Simulation summary

Ca<sub>2</sub>SSe<sub>2</sub>Sn in #44, (001) biaxial strain, ε = +1.5% by r2SCAN meta-GGA → volume 26 Å³/atom
Nb5Ru4B in Pm by r2SCAN meta-GGA → volume 15 Å³/atom
La<sub>2</sub>MgNZn in #123 by HSE06 hybrid DFT → volume 23 Å³/atom
P2O3 in P21/c by r2SCAN+rVV10 → volume 15 Å³/atom; vs measured: P2O3 (P21/m): volume = 16.60 Å³/atom (diffraction)
Li2GeSiS4 in Fmm2 by SCAN → volume 20 Å³/atom
Zr3Pd3In2Al in Amm2 by r2SCAN meta-GGA → volume 19 Å³/atom
CsCuUTe4 in P21/m by r2SCAN+rVV10 → volume 33 Å³/atom
AlNSi<sub>2</sub>Ti<sub>2</sub>Zr<sub>3</sub> in #63 by r2SCAN meta-GGA → volume 16 Å³/atom
Ga<sub>2</sub>STe<sub>2</sub> in #44, (100) biaxial strain, ε = +0.75% by PET-OMAD-S+D3(BJ) (machine-learned potential) → volume 26 Å³/atom
PdSb<sub>2</sub> in #225 by HSE06 hybrid DFT → volume 24 Å³/atom; vs measured: PdSb2 (Pa-3): volume = 22.45 Å³/atom (diffraction)
CdO<sub>6</sub>SrTi<sub>2</sub> in #15 by r2SCAN meta-GGA → volume 15 Å³/atom
AlB<sub>2</sub>GaP<sub>4</sub> in #8 by PET-OMat-S (machine-learned potential) → volume 16 Å³/atom
CuF<sub>8</sub>Nb in #13 by r2SCAN+rVV10 → volume 13 Å³/atom
NiB4 in R-3m by r2SCAN meta-GGA → volume 7 Å³/atom
AlFe<sub>2</sub>LiSi<sub>2</sub> in #99 by r2SCAN meta-GGA → volume 14 Å³/atom
CsHTe in #11 by HSE06 hybrid DFT → volume 41 Å³/atom